Calculations on trigonal Co2NiCu6 [P-3m1] (double counting: fixed, bands: pbesol, kelvin: 600) with PBEsol+DMFT at 600 K with a fixed double counting, paramagnetic yield a theoretical paramagnetic-phase band gap from dynamical mean-field theory of 0.0 eV, a ratio of the DMFT effective mass to the band mass of 2.20, a γ_DMFT per f.u. of 81.4 mJ/(mol K²), a maximum persistent local moment μ_loc (one Cartesian component, paramagnetic DMFT) of 0.94 μB and a maximum instantaneous local moment along a single axis (DMFT) of 1.64 μB. Calculations on the (103) facet of tetragonal LaCuOSe (lanthanum copper oxyselenide) [P4/nmm] with r2SCAN meta-GGA yield a surface energy of 0.74 J/m2. With r2SCAN+rVV10, we obtain for monoclinic C4H12O3Si [P21/c] a nearest-neighbour bond length d(H–O) of 0.98 Å, a nearest-neighbour bond length d(H–C) of 1.09 Å and a nearest-neighbour bond length d(Si–C) of 1.86 Å. Calculations on monolayer PbI2 on Mo(110) with r2SCAN+rVV10 with HSE06 band edges (remark: the sheet didn't stay whole; this method failed a lab check: a barrier's change between two contacts, against spectra) yield a p-type SBH of 1.66 eV. With r2SCAN meta-GGA, we obtain for the (110) facet of santarosaite (copper metaborate) (O termination above CuBO, from the bulk band edges) a VBM depth below vacuum of 7.54 eV. With r2SCAN meta-GGA, we obtain for the (010) facet of triclinic K3GeO3(NH2) [P-1] (K termination above H, from the bulk band edges) a VBM depth below vacuum of 3.93 eV. With HSE06 hybrid DFT, we obtain for cubic CaF2 (calcium fluoride) [Fm-3m] (ε_[111] = -0.5%, uniaxial) an atomic volume of 13.6 Å3/atom. In the lab, unstrained CaF2 (Fm-3m) shows a volume of 13.59 Å³/atom (diffraction). With r2SCAN meta-GGA, we obtain for the (105) facet of tetragonal Y5PdAl4 [P4/mmm] (Y5PdAl4 termination above Y5PdAl4) a surface energy of 1.07 J/m2. Calculations on tetragonal Ba8AgAu5 [I-4] with r2SCAN meta-GGA yield an ω_p of 2.07 eV, a r.m.s. Fermi speed of 2.49 ×10⁵ m/s, a λ × ρ_0 of 31.0 ×10⁻¹⁶ Ω m², a lowest plasma frequency ω_p of 2.06 eV, a highest plasma frequency ω_p in any direction of 2.08 eV and a best-axis ρλ of 31.0 ×10⁻¹⁶ Ω m². Calculations on orthorhombic (H3O)NO3 (nitric acid monohydrate) [Pna21] with r2SCAN+rVV10 yield a vibrational contribution to the free energy at 50 K of 180 meV/atom, a vibrational contribution to the free energy at 100 K of 178 meV/atom, a vibrational contribution to the free energy at 200 K of 171 meV/atom, a vibrational contribution to the free energy at 298 K of 159 meV/atom, a vibrational contribution to the free energy at 600 K of 102 meV/atom and a vibrational contribution to the free energy at 1000 K of -14 meV/atom. Calculations on Sc3ZrCu4 [P4/mmm] with r2SCAN meta-GGA yield a density of states at the Fermi level of 0.63 per eV per atom. With r2SCAN meta-GGA, we obtain for orthorhombic YNi2Al3 [Cmcm] a reflectivity (450 nm) of 47 %, a reflectivity (550 nm) of 45 %, a reflectivity (633 nm) of 47 % and a reflectivity (650 nm) of 47 %. Calculations on wurtzite-stannite copper cadmium germanium sulfide [Pmn21] with HSE06 hybrid DFT yield a theoretical band gap E_g of 1.67 eV. Measurements on Cu2CdGeS4 (Pmn21) find a band gap of 2.05 eV (orthorhombic wurtzite-like, quoted from earlier experiment). Calculations on the neutral point defect v_{Th} in cubic Th3Au3Pb4 [I-43d] (Th-rich) with r2SCAN meta-GGA yield an unrelaxed defect formation energy of 3.95 eV. With r2SCAN meta-GGA, we obtain for tetragonal HfAuGeAs [P4/nmm] a formation energy from the elements of -0.42 eV/atom. Calculations on monoclinic BaPbMg3F10 [C2/m] with r2SCAN meta-GGA yield a K_0 of 72 GPa. With r2SCAN meta-GGA, we obtain for Cd4S2SeTe [R3m] a length of lattice vector a of 4.317 Å, a cell parameter along the c axis of 42.41 Å, a ρ of 5.242 g/cm^3, an average nearest-neighbour interatomic distance of 2.605 Å, a min. Cd–1NN distance of 2.534 Å and a largest Cd–ligand distance in the first coordination shell of 2.823 Å. Calculations on the point defect v_{Y} in monoclinic CaYAuSe3 [P21/m] (under the most favorable growth conditions for the defect) with r2SCAN with HSE06 band edges (remark: further charges may be stable) yield a formation energy (E_F = E_g/2) of 1.39 eV. Calculations on BaSr(CN2)I2 [Cm] with r2SCAN+rVV10 yield an E above hull of 48 meV/atom, a cohesive energy per atom of 4.91 eV/atom, a ρ of 4.43 g/cm^3 and an energy of formation including the spin-orbit interaction of -1.421 eV/atom. With r2SCAN+rVV10 with HSE06 band edges, we obtain for F-43m GaSb(110) on Fm-3m SrO(100) a valence band offset of GaSb with respect to SrO of 2.23 eV and a conduction band offset of GaSb with respect to SrO of -1.93 eV. With r2SCAN+rVV10 with HSE06 band edges, we obtain for the point defect Sn_{Mo} in molybdenite (molybdenum disulfide) [P63/mmc] (under the most favorable growth conditions for the defect) a formation energy (charge +1, Fermi level at VBM) of 3.92 eV, a formation energy (charge 0, Fermi level at VBM) of 3.90 eV, a formation energy (charge -1, Fermi level at VBM) of 4.30 eV and a formation energy (charge -2, Fermi level at VBM) of 5.24 eV. Calculations on Pnma NiGe(001) grown on P212121 KAs(001) with r2SCAN+rVV10 (remark: this method failed a lab check: work of separation) yield a work of separation of 0.76 J/m2. With HSE06 hybrid DFT, we obtain for v_{O}–H_{i} in theta-alumina a binding energy E_b for Fermi energy at the valence band edge (> 0 is attractive) of -0.61 eV, a binding energy E_b for Fermi energy at the conduction band edge (> 0 is attractive) of -0.03 eV and a binding energy E_b for neutral pair from neutral constituents (> 0 is attractive) of 2.00 eV. Calculations on tetragonal K2Cs2SSe [P4mm] with AK13 (remark: doubtful) yield a directional harmonic mean hole mass ⟨1/m_h*⟩⁻¹ of 5.542 m0.